crystal  symmetry  system  functional  remark  result  measured
ordered Ba0.5Sr0.5F2  I4_1/amd, no. 141  conduction-band electrons  r2SCAN+SOC  -  Seebeck coefficient at 300 K (doping 1e+18 per cm³) -409 μV/K; Seebeck coefficient at 300 K (doping 1e+19 per cm³) -218 μV/K; Seebeck coefficient at 300 K (doping 1e+20 per cm³) -71 μV/K  -
CoSrGe2  Cmcm, no. 63  -  r²SCAN  -  plasma frequency 3.09 eV; rms Fermi velocity 3.84 ×10⁵ m/s; resistivity times mean free path 20.5 ×10⁻¹⁶ Ω m²; lowest plasma frequency 2.08 eV; highest plasma frequency 4.47 eV; resistivity times mean free path along best axis 10.1 ×10⁻¹⁶ Ω m²  -
Pb5Ge3O11  P3, no. 143  -  r²SCAN  -  gap slope with pressure -99.3 meV/GPa; computed gap slope with log volume 3.72 eV; computed least direct gap slope with log volume 3.72 eV; hydrostatic bulk modulus 37.5 GPa  bulk modulus = 39.51 GPa (trigonal, single crystal, 298 K, Hill average of single-crystal constants, adiabatic, ultrasonic pulse)
Al4Ir2NiCa  R-3m, no. 166  -  r²SCAN  -  plasma frequency 4.20 eV; rms Fermi velocity 5.68 ×10⁵ m/s; resistivity times mean free path 19.6 ×10⁻¹⁶ Ω m²; lowest plasma frequency 1.86 eV; highest plasma frequency 4.97 eV; resistivity times mean free path along best axis 15.2 ×10⁻¹⁶ Ω m²  -
InAgBa2  P2_1/m, no. 11  -  r²SCAN  metallic, and in good metals electrons carry most of the heat  bulk over shear modulus 2.47; longitudinal sound speed 2.61 km/s; transverse sound speed 1.34 km/s; mean sound speed 1.50 km/s; Debye temperature 131 K; minimum lattice thermal conductivity 0.26 W/(m K)  -
Na3AsS3  P213  interstitial H, in the growth that favours it most  r2SCAN with HSE06 band edges  -  formation energy with Fermi level at valence band top (charge +1) -0.11 eV; formation energy with Fermi level at valence band top (charge 0) 1.59 eV; formation energy with Fermi level at valence band top (charge -1) 3.54 eV  -
Mn2TcB  Cmcm, no. 63  -  r²SCAN  -  shear modulus 124 GPa; Young's modulus 304 GPa  -
Cu7LaO12  Im-3, no. 204  -  HSE  -  sizes of the largest moments within atomic spheres (Cu) 1.03 μB  -
Hf6GaN3  P2_1/m, no. 11  -  r²SCAN  -  computed band gap with spin-orbit coupling 0.00 eV  -
orthorhombic ZnGeN2  Pna2_1, no. 33  lithium-for-zinc substitution (LiZn)  r2SCAN with HSE06 band edges  further charges may be stable  transition level above valence band (0/-1) 0.43 eV; transition level below conduction band (0/-1) 2.82 eV  -
Nb3ScN3  Pm-3m, no. 221  spin-orbit: if heavy  r²SCAN  -  logarithmic mean energy of the phonons that couple in r2SCAN, with any correction for spin-orbit coupling 26.5 meV; London penetration depth without defects in r2SCAN, with any correction for spin-orbit coupling 47 nm; coherence length without defects in r2SCAN, with any correction for spin-orbit coupling 324 nm; spread of the superconducting gap over the Fermi surface in r2SCAN, with any correction for spin-orbit coupling 83 %; product of λ and the phonons' mean square energy in r2SCAN, with any correction for spin-orbit coupling 685 meV²  -
Sn2Ru2LaCa  P4mm, no. 99  -  r²SCAN  -  states at the Fermi level 0.59 per eV per atom  -
Ca(OH)2 (0001) on top of 1L MoTe2  -  -  r2SCAN+rVV10  this method missed its lab check  static permittivity of the film's bulk crystal along the normal 4.34; electronic permittivity of the film's bulk crystal along the normal 2.49  -
Rh2Fe3Y2B4  Fmmm, no. 69  -  r²SCAN  -  electrons per atom (filled shells, B 2p) 2.6; band centre from the Fermi level (filled shells, B 2p) -3.52 eV  -
IrHfBa  P4/nmm, no. 129  -  r²SCAN  -  states at Fermi level with spin-orbit coupling 0.99 per eV per atom  -
Hf3Cu4Zn2  C2/m  -  r²SCAN  -  field gradient Vzz (Zn) 7.91 ×10²¹ V/m²; field gradient's asymmetry (Zn) 0.05; quadrupole coupling size (Zn) 23.3 MHz; highest NQR line (Zn) 7.00 MHz  -
Ti4C3S  P63/mmc  -  r²SCAN  -  resistivity times mean free path along worst axis 39.1 ×10⁻¹⁶ Ω m²  -
film of Cu (111) on NaTaO3 (001) (orthorhombic perovskite type)  -  -  r2SCAN+rVV10  -  spacing 1.84 Å  -
Fe3Se4  C2/m, no. 12  -  r²SCAN  -  volume 20.1 Å³/atom  volume = 17.70 Å³/atom (diffraction)
olivine ScLiGeO4  -  -  r²SCAN  -  vibrational free energy (50 K) 71 meV/atom; vibrational free energy (100 K) 70 meV/atom; vibrational free energy (200 K) 62 meV/atom; vibrational free energy (298 K) 48 meV/atom; vibrational free energy (600 K) -33 meV/atom; vibrational free energy (1000 K) -194 meV/atom  -
PbCo2H3P3O9  Cm, no. 8  -  r2SCAN+U  -  hole mass (along b) 5.1 m_e  -
Sc4CSe2  Cmmm, no. 65  -  r²SCAN  -  permittivity at 633 nm (ε1) 1.7; permittivity at 633 nm (ε2) 7.5  -
CrInScF6  C2, no. 5  -  HSE  -  computed least direct gap 4.20 eV  -
Cd2HgMgS4  I-42m, no. 121  p-type transport  r2SCAN+SOC  -  Seebeck coefficient at 600 K (doping 1e+18 per cm³) 712 μV/K; Seebeck coefficient at 600 K (doping 1e+19 per cm³) 514 μV/K; Seebeck coefficient at 600 K (doping 1e+20 per cm³) 319 μV/K; Seebeck coefficient at 600 K (doping 1e+21 per cm³) 140 μV/K  -